monoclinic Sc1 Se3 Ti1 (space group C2/m, No. 12) by r2SCAN => energy above hull 76 meV/atom, cohesive energy 4.85 eV/atom, states at Fermi level 0.17 per eV per atom, unenhanced Sommerfeld coefficient 1.95 mJ/(mol K²), density 4.82 g/cm³
tetragonal Si1 Zr2 (space group I4/mcm, No. 140) by r2SCAN => energy above hull 0.0 meV/atom, cohesive energy 6.18 eV/atom, states at Fermi level 0.44 per eV per atom, unenhanced Sommerfeld coefficient 3.12 mJ/(mol K²), density 6.01 g/cm³; vs lab value: density = 6 g/cm³ (C16)
orthorhombic Al9 Hf2 Ir3 (space group Cmcm, No. 63) by r2SCAN => energy above hull 0.0 meV/atom, cohesive energy 5.57 eV/atom, states at Fermi level 0.09 per eV per atom, unenhanced Sommerfeld coefficient 2.9 mJ/(mol K²), density 8.94 g/cm³, formation energy with spin-orbit coupling -0.818 eV/atom
tetragonal Mg1 Ni1 Sc1 (space group P4/mmm, No. 123), (110) surface, film thickness 4.5 Å by PBEsol+DMFT => electronic heat capacity coefficient γ 5.223 mJ/(mol K²)
CaMg2BiAs (space group P3m1) by r2SCAN+rVV10 => isochoric heat capacity (50 K) 39.0 J/(mol K), isochoric heat capacity (100 K) 80.0 J/(mol K), isochoric heat capacity (200 K) 109.5 J/(mol K), isochoric heat capacity (298 K) 117.5 J/(mol K), isochoric heat capacity (600 K) 123.0 J/(mol K), isochoric heat capacity (1000 K) 124.0 J/(mol K)
orthorhombic Mn1 Rh1 Si1 (space group Pnma, No. 62) by r2SCAN => energy above hull 0.0 meV/atom, cohesive energy 5.17 eV/atom, states at Fermi level 0.26 per eV per atom, unenhanced Sommerfeld coefficient 1.86 mJ/(mol K²), density 7.40 g/cm³
monoclinic Ni2 Pt2 W1 (space group C2/m, No. 12) by r2SCAN => energy above hull 14 meV/atom, cohesive energy 5.94 eV/atom, states at Fermi level 0.67 per eV per atom, unenhanced Sommerfeld coefficient 7.90 mJ/(mol K²), density 17.13 g/cm³, formation energy with spin-orbit coupling -0.203 eV/atom
Ti3Fe4Ga (space group P4/mmm) by r2SCAN => energy above hull 127 meV/atom, cohesive energy 4.62 eV/atom, states at Fermi level 0.61 per eV per atom, unenhanced Sommerfeld coefficient 11.52 mJ/(mol K²), density 6.74 g/cm³
Ca5Al9 (space group R-3m), temperature: 1150, phases: both by r2SCAN+rVV10 => change of enthalpy from crystal to melt at 1150 K, by ab initio dynamics 295 kJ/mol, change of volume from crystal to melt at 1150 K, by ab initio dynamics 10.4 %, density of the melt at 1150 K, by ab initio dynamics 2.01 g/cm³, mean diffusion coefficient of the melt's atoms at 1150 K, by ab initio dynamics 1.5 10⁻⁵ cm²/s, density of states at the Fermi level of the melt at 1150 K, by ab initio dynamics 0.48 per eV and atom, volume of the crystal at 1150 K, by ab initio dynamics 23.71 Å³ per atom
calcite-type GaBO3 by r2SCAN, quasi-harmonic to first order, at constant pressure, with the electrons' part, if any => heat capacity at constant pressure at 300 K by r2SCAN 76.0 J/(mol K)
a-TaTiNi (atomic ratio Ta:Ti:Ni = 48:31:21) by r2SCAN (remark: a learned potential made the glass) => states at Fermi level 0.96 per eV per atom, bare Sommerfeld coefficient 2.8 ×10⁻⁴ k_B/K per atom
rock salt PbSe by r2SCAN+rVV10 => static bulk modulus 54 GPa, bulk modulus at 0 K 54 GPa, bulk modulus at 300 K 51 GPa, heat capacity at constant pressure at 300 K 51.2 J/(mol K), specific heat at 300 K 0.179 J/(g K); vs lab value: bulk modulus = 54 GPa (clausthalite), heat capacity = 50.2 J/(mol K) (cubic, 298 K)
tetragonal Al2 In1 Zn2 (space group I4/mmm, No. 139) by r2SCAN => energy above hull 77 meV/atom, cohesive energy 2.43 eV/atom, states at Fermi level 0.23 per eV per atom, unenhanced Sommerfeld coefficient 2.75 mJ/(mol K²), density 5.44 g/cm³
CoPdO2 delafossite by r2SCAN+U => vibrational entropy (50 K) 2.8 J/(mol K), vibrational entropy (100 K) 13.2 J/(mol K), vibrational entropy (200 K) 38.8 J/(mol K), vibrational entropy (298 K) 62.8 J/(mol K), vibrational entropy (600 K) 119.6 J/(mol K), vibrational entropy (1000 K) 167.2 J/(mol K)
tetragonal Au1 La5 (space group P4/mmm, No. 123) by r2SCAN => energy above hull 14 meV/atom, cohesive energy 4.15 eV/atom, states at Fermi level 1.13 per eV per atom, unenhanced Sommerfeld coefficient 16.02 mJ/(mol K²), density 7.13 g/cm³, formation energy with spin-orbit coupling -0.308 eV/atom
tetragonal Al6 Cu1 Ga1 La2 (space group P4mm, No. 99) by r2SCAN => energy above hull 0.0 meV/atom, cohesive energy 4.11 eV/atom, states at Fermi level 0.28 per eV per atom, unenhanced Sommerfeld coefficient 6.6 mJ/(mol K²), density 4.73 g/cm³
Hf2Ti4CN5 (space group P3m1) by PBEsol+DMFT => electronic heat capacity coefficient γ 10.79 mJ/(mol K²)
Ca2RhSn6 (space group Amm2) by r2SCAN => energy above hull 84 meV/atom, cohesive energy 3.66 eV/atom, states at Fermi level 0.51 per eV per atom, unenhanced Sommerfeld coefficient 10.89 mJ/(mol K²), density 6.15 g/cm³, formation energy with spin-orbit coupling -0.419 eV/atom
scheelite-type KRuO4 by r2SCAN => vibrational entropy (50 K) 23.4 J/(mol K), vibrational entropy (100 K) 63.0 J/(mol K), vibrational entropy (200 K) 124.8 J/(mol K), vibrational entropy (298 K) 168.6 J/(mol K), vibrational entropy (600 K) 258.6 J/(mol K), vibrational entropy (1000 K) 331.2 J/(mol K)
tetragonal Re8 V1 (space group I4/mmm, No. 139), lattice parameters set to VW8 values by PBEsol+DMFT => electronic heat capacity coefficient γ 23.301 mJ/(mol K²)
monoclinic Ba1 Cr1 O8 P2 (space group C2/m, No. 12) by r2SCAN+U => vibrational entropy (50 K) 18 J/(mol K), vibrational entropy (100 K) 56 J/(mol K), vibrational entropy (200 K) 138 J/(mol K), vibrational entropy (298 K) 208 J/(mol K), vibrational entropy (600 K) 371 J/(mol K), vibrational entropy (1000 K) 510 J/(mol K)
rhombohedral Al8 Fe9 Hf2 (space group R-3m, No. 166) by r2SCAN => energy above hull 0.0 meV/atom, cohesive energy 4.72 eV/atom, states at Fermi level 0.36 per eV per atom, unenhanced Sommerfeld coefficient 16.0 mJ/(mol K²), density 6.77 g/cm³, formation energy with spin-orbit coupling -0.327 eV/atom
Cu3Sn co-doped with Ag (9 of 30 Cu sites) and Ga (1 of 10 Sn sites) by r2SCAN (remark: it fails the test of stability) => volume change on forming from the elements -7.07 %, heat of formation 0.0221 eV/atom, energy above competing phases 0.055 eV/atom
Nb7Mo (space group I4/mmm) by PBEsol+DMFT => electronic heat capacity coefficient γ 26.232 mJ/(mol K²)
CoTe2 (space group P-3m1) by r2SCAN+rVV10 => vibrational entropy (50 K) 15.0 J/(mol K), vibrational entropy (100 K) 42.9 J/(mol K), vibrational entropy (200 K) 85.2 J/(mol K), vibrational entropy (298 K) 113.1 J/(mol K), vibrational entropy (600 K) 164.1 J/(mol K), vibrational entropy (1000 K) 202.2 J/(mol K); vs lab value: CoTe2 (Pnnm): standard entropy = 114.5 J/(mol K) (298.15 K, adiabatic-shield calorimetry from 5 K)
Ni3S2 (space group R32) by PBEsol+DMFT at 600 K with a fixed double counting => magnetic ions' share of the states at the poorer edge of the gap by DMFT, taken as 0 if there is no gap or a wide band sets it 0.00 %, electronic heat capacity coefficient by DMFT 7.5 mJ/(mol K²); vs lab value: Sommerfeld coefficient = 8.1 mJ/(mol K²) (at low temperatures, by heat-pulse calorimetry)
cubic Pb1 Rh4 Sn7 (space group P-43m, No. 215) by PBEsol+DMFT => electronic heat capacity coefficient γ 9.90 mJ/(mol K²)
TaMoFe4 (space group P-3m1) by PBEsol+DMFT => electronic heat capacity coefficient γ 34.446 mJ/(mol K²)
Ru3Ir2ZnSi4 (space group C2/m) by a learned potential, quasi-harmonic to first order, at constant pressure, without any electrons' part, on a structure that the potential relaxed and DFT didn't => heat capacity at constant pressure at 300 K by a learned potential 229 J/(mol K)
monoclinic F5 La1 Mn1 (space group C2/c, No. 15) by r2SCAN+U => vibrational entropy (50 K) 25.2 J/(mol K), vibrational entropy (100 K) 72.1 J/(mol K), vibrational entropy (200 K) 153.3 J/(mol K), vibrational entropy (298 K) 212.8 J/(mol K), vibrational entropy (600 K) 327.6 J/(mol K), vibrational entropy (1000 K) 415.1 J/(mol K)
orthorhombic As1 La1 Pd2 Sb1 (space group Cmcm, No. 63), lattice parameters set to LaMn2SbAs values by PBEsol+DMFT => electronic heat capacity coefficient γ 5.200 mJ/(mol K²)
tetragonal Fe1 La1 Mn1 P2 (space group I-4m2, No. 119) by r2SCAN => energy above hull 88 meV/atom, cohesive energy 4.68 eV/atom, states at Fermi level 0.38 per eV per atom, unenhanced Sommerfeld coefficient 4.55 mJ/(mol K²), density 5.93 g/cm³